Simulation summary

trigonal MoTa2C3 (P-3m1); GGA-PBE; density of states within about 0.2 eV of the Fermi energy 0.408 states/eV per atom
alpha-hafnium, at 1.5 GPa; GGA-PBE; lowest Γ-point phonon frequency excluding acoustic modes (imaginary reported as negative) 82.09 cm^-1
rhombohedral RbLuSe2 (R-3m); HSE06; computed minimum vertical gap between the valence and conduction bands 3.60 eV
cubic strontium fluoride; LDA (remark: without LO-TO splitting); maximum zone-center phonon frequency (no LO-TO splitting) 301 cm^-1 [measured: highest zone-centre phonon = 383 cm⁻¹ (fluorite, 300 K)]
orthorhombic BaCuScTe3 (Cmcm); r2SCAN+rVV10; static εr 19.3
rhombohedral Cu2MgMn3O8 (R-3m); r2SCAN+rVV10; formation energy -1.92 eV/atom
orthorhombic NaAlP2S6 (Fdd2); G0W0 from r2SCAN; lowest direct r2SCAN+G0W0 bandgap 4.59 eV; ΔEg (direct minus fundamental, G0W0 from r²SCAN) 0.06 eV
Ba2AlNbO6 (Fm-3m); PBE+D3(BJ); incompressibility 166 GPa
hexagonal RhSn (P63/mmc); GGA-PBEsol; computed band-gap energy 0.00 eV
orthorhombic K2P4O11 (Fdd2); r²SCAN; ρ_calc 2.27 g/cc; cohesive energy Ec 5.04 eV/atom
L12 Fe3Pt; SevenNet-0 (machine-learned potential); formation energy -0.15 eV/atom
tetragonal InMgBi (P4/nmm); SevenNet-0 (machine-learned potential); lowest Γ-point phonon frequency excluding acoustic modes (imaginary reported as negative) 11.01 cm^-1
MnAsTe3 (R-3); r2SCAN+rVV10; volume per atom 29.8 Å3/atom
CsAgF4 (I4/mcm); r2SCAN+rVV10; net spin moment 0.00 μB per atom
CoW2 (Fm-3m); GGA-PBEsol; lowest Γ-point phonon frequency excluding acoustic modes (imaginary reported as negative) 118.9 cm^-1
rhombohedral Li6YScO6 (R3); an optimally tuned hybrid with spin-orbit coupling; computed band-gap energy 7.84 eV
orthorhombic CoAlCrS4 (Imma); r²SCAN; ρ_calc 3.60 g/cc; signed distance to the hull of all other phases (positive above) 0 meV atom⁻¹; cohesive energy Ec 4.37 eV/atom
tetragonal RbPb2Cl5 (I4/mcm); r2SCAN+rVV10; ρ_calc 5.06 g/cc; signed distance to the hull of all other phases (positive above) 6 meV atom⁻¹; cohesive energy Ec 3.39 eV/atom [measured: RbPb2Cl5 (monoclinic, P21/c): density = 5.041 g/cm³]
monoclinic MoSSe (Cm), two-dimensional (2D) nanosheet, 3L; HSE06@PBE; computed band-gap energy 1.44 eV [measured: MoSSe (P3m1): optical gap = 1.78 eV (film, 1 layer, 0 K, photoluminescence of the neutral exciton)]
rhombohedral dibarium nitride (R-3m), sheared by +2.25% between the [11-20] and [0001] axes; GGA-PBE; density of states within about 0.2 eV of the Fermi energy 0.652 states/eV per atom; Fermi-surface average of vF 2.780 10⁵ m/s
rhombohedral Al4C3 (R-3m), at 12 GPa; PBEsol on HSE06 bands+SOC (remark: doubtful); 300 K hole mobility along the crystallographic c axis 10.04 cm²/(V s)
monoclinic WOSCl (C2); r2SCAN+rVV10; ρ_calc 5.80 g/cc; signed distance to the hull of all other phases (positive above) 14 meV atom⁻¹; cohesive energy Ec 5.36 eV/atom
GaSe (C2/m); r2SCAN+rVV10; ρ_calc 4.70 g/cc; signed distance to the hull of all other phases (positive above) 28 meV atom⁻¹; cohesive energy Ec 3.52 eV/atom [measured: GaSe (hexagonal): density = 5.03 g/cm³ (300 K)]
cubic cadmium oxide (Fm-3m), under biaxial strain of +1.5% in the (111) plane; GGA-PBEsol; lowest Γ-point phonon frequency excluding acoustic modes (imaginary reported as negative) 234.6 cm^-1
tetragonal MgPd3 (I4/mmm); r²SCAN; formation energy -0.47 eV/atom
hexagonal Y2Ni2I (P63/mmc); r2SCAN+rVV10; formation energy -0.72 eV/atom
tetragonal ordered MgSe0.5S0.5 (P4/mmm); GGA-PBEsol; incompressibility 71 GPa
Cr4ReB3 (I4/mcm); r²SCAN; tensile modulus 392 GPa
TaPt2 (Immm); r²SCAN; modulus of rigidity (G) 112 GPa; tensile modulus 297 GPa
rhombohedral WMoN (R3m), cell parameters taken from TaMoN; GGA-PBEsol; resistivity ρ at 300 K 41.5 micro-ohm cm
CsCl-type PdCu, under biaxial strain of +2.4% in the (001) plane; GGA-PBEsol; lowest Γ-point phonon frequency excluding acoustic modes (imaginary reported as negative) 207.0 cm^-1; ρph(300 K) in the ab plane 5.053 micro-ohm cm; e-ph resistivity at room temperature (I ∥ c) 4.445 micro-ohm cm; λe-ph 0.121; electron MFP at room temperature 27.32 nm [measured: unstrained PdCu (Pm-3m): resistivity = 5.48 μΩ cm (polycrystal, 295 K, resistometry)]
crystal of BP grown at anion share 0.2 and a temperature of 1100 °C, with beryllium doping of 10^19.55 per cm³; HSE (25% exact exchange, 33% in cubic BN) defect energies in mass action; log10 hole carrier concentration (cm-3) 19.55; dopant supersaturation 0.281 eV